Simulation summary

Li₂GeBr₄ (I4/mmm, No. 139) was studied in r²SCAN+rVV10, where its a-axis length equals 5.412 Å, its c lattice constant equals 13.73 Å, its density ρ equals 3.355 g/cc and its average nearest-neighbor distance equals 2.517 Å.
SrCaIrAl (R3m) was studied in r²SCAN+rVV10, where its N(EF) including spin-orbit coupling equals 0.59 per eV per atom.
Within DFT (r2SCAN), Zn2InGa6 (P4/mmm) is found to have an absorption cross section per particle volume (C_abs/V) for a small sphere immersed in water, 400 to 700 nm of 2.8 μm²/μm³ and an absorption cross section per particle volume (C_abs/V) for a small sphere immersed in water, 700 to 1350 nm of 0.90 μm²/μm³.
Li4AuTl3 (P4/mmm) was studied in DFT (r2SCAN), where its bulk resistivity times mean free path along the axis where the product is largest equals 12.3 ×10⁻¹⁶ Ω m².
A carbon atom occupying an oxygen lattice site (CO) in β-NaGaO₂ (site 4a at 0.04 0.59 0.36) was studied in r²SCAN with HSE06 band edges (remark: further charges may be stable), where its (3+/4+) level's depth below the conduction band minimum equals 3.62 eV, its (2+/3+) level's depth below the conduction band minimum equals 3.43 eV, its (0/2+) level relative to the valence band maximum equals 2.06 eV, its (0/2+) level's depth below the conduction band minimum equals 2.60 eV, its acceptor ionization energy (-/0) equals 3.84 eV and its (-/0) level's depth below the conduction band minimum equals 0.82 eV.
zinc-blende BeTe was studied in DFT (r2SCAN), where its hole Fröhlich mass equals 0.47 m_e and its electron Fröhlich mass equals 0.43 m_e.
Zr3TiW2Si4 (Amm2) was studied in r²SCAN+rVV10, where its computed electronic band gap equals 0.00 eV.
C₁₀H₁₄Cl₂N₁₀O (P2/c, No. 13) was studied in r²SCAN+rVV10 shifted to the HSE06 gap, where its refractive index extrapolated to infinite wavelength equals 1.80, its electronic dielectric constant equals 3.22, its refractive index at a wavelength of 589 nm equals 1.84, its double refraction at long wavelengths equals 0.283, its birefringence Δn at 589 nm equals 0.323 and its Abbe number equals 22.
Within DFT (r2SCAN), YAl₂Si₂ (P3̄m1, No. 164) is found to have a Bader volume averaged over Y sites of 16.2 Å3, a Bader volume averaged over Al sites of 8.3 Å3 and a Bader volume averaged over Si sites of 33.6 Å3.
Within DFT (r2SCAN), Ge in place of Si at the interface of NiSi(010) on Si(001) (1.69×10¹⁴ per cm²) (remark: an idealized interface; this method failed its lab check) is found to have an electron Schottky barrier height of 0.50 eV and a φB,p of 0.28 eV.
La₂Pd₂Cu (C2/m, No. 12) was studied in DFT (r2SCAN), where its width of the hyperbolic region equals 0.00 eV and its mean imaginary dielectric constant ε₂ due to interband transitions at wavelengths of 800 to 2500 nm equals 37.
Within DD-RSH-CAM, P vacancy in Ba5P2O2 (Ima2) (remark: further charges may be stable) is found to have a (2+/3+) level relative to the valence band maximum of 0.28 eV, a (2+/3+) level's depth below the conduction band minimum of 1.91 eV, a (+/2+) level relative to the valence band maximum of 1.11 eV, a (+/2+) level's depth below the conduction band minimum of 1.08 eV, a (0/+) level relative to the valence band maximum of 1.81 eV and a donor ionization energy (0/+) of 0.38 eV.
Cd₂SSe (P4̄m2, No. 115) (+4.5% biaxial strain in the (110) plane, other dimensions held) was studied in DFT (PBEsol), where its ΔE vs. the undeformed cell equals 35.66 meV/atom and its avg. in-plane stress (+ = tension) equals 4.389 GPa.
Ag₇BiF₁₂ (R3̄, No. 148) was studied in DFT (r2SCAN), where its N(EF) equals 0.47 per eV per atom.
Within r²SCAN and r²SCAN+rVV10, Sb₄Se₃S₃ (Pmc2₁, No. 26) is found to have a static dielectric constant κ of 80.2.
Ni₉Zn₂Al (P4/mmm, No. 123) was studied in DFT (r2SCAN), where its real part of the relative permittivity at 633 nm equals -11 and its imaginary permittivity ε″ at 633 nm equals 21.
Electrons in SrB6 (Pm-3m) was studied in HSE06 + SOC, where its Seebeck coefficient (1e+18 cm⁻³ doping, 300 K) equals -419 uV/K, its Seebeck coefficient (1e+19 cm⁻³ doping, 300 K) equals -227 uV/K and its Seebeck coefficient (1e+20 cm⁻³ doping, 300 K) equals -76 uV/K.
Within DFT (r2SCAN), Cu₂ZnO₄ (I4₁/amd, No. 141) is found to have a wavenumber of the most intense infrared band of 621 cm⁻¹, an IR intensity of the most intense mode of 2127 km/mol, a total integrated IR intensity of 2978 km/mol and a highest LO frequency of the IR-active modes of 707 cm⁻¹.
Within r²SCAN+D3(BJ), AgNCO (P2₁/m, No. 11) (-1.5% uniaxial strain along [100]) is found to have an a-axis length of 3.244 Å, a cell parameter along the b axis of 6.183 Å, a c lattice constant of 5.623 Å, a density ρ of 4.418 g/cc, an average nearest-neighbor distance of 1.422 Å and a shortest Ag–X distance (X in the first shell) of 2.115 Å. In experiments on AgNCO (P21/m), a = 5.474, b = 6.378, c = 3.417 Å (neutron powder diffraction, on the paper's own axes). In experiments on unstrained AgNCO (P21/m), the density is 4 g/cm³ (293 K).
ZnSnSSe (P63mc) (-0.5% biaxial strain in the (0001) plane) was studied in rev-vdW-DF2, where its hole effective mass mh* harmonically averaged over directions equals 0.579 m_e, its ΔE vs. the undeformed cell equals 0.323 meV/atom and its avg. in-plane stress (+ = tension) equals -0.411 GPa.
Within DFT (r2SCAN), Ti₂InN (R3m, No. 160) is found to have an elastic tensor component C11 of 284 GPa, an elastic tensor component C12 of 63.6 GPa, an elastic tensor component C13 of 97.5 GPa, an elastic tensor component C33 of 270 GPa, an elastic tensor component C44 of 95.1 GPa and an elastic tensor component C14 of -8.8 GPa.
Within r²SCAN with HSE06 band edges, WRh3 on SiGe(001) (remark: this method failed its lab check) is found to have an n-SBH of 0.74 eV and a p-SBH of 0.29 eV.
P63/mmc Hf3Al3C5(0001) on I-42d AgGaSe2(101) was studied in r²SCAN+rVV10 with HSE06 band edges (remark: this method failed a lab check: a barrier's change between two metals on one substrate), where its n-SBH equals 0.0419 eV and its p-SBH equals 1.35 eV.
Within r²SCAN with independent particles and HSE06's gap, at long wavelengths, Cu2BeSiTe4 (I-4) is found to have a zero-frequency birefringence at the independent-particle level of 0.006 and an index of refraction n(λ → ∞) at the independent-particle level of 3.08.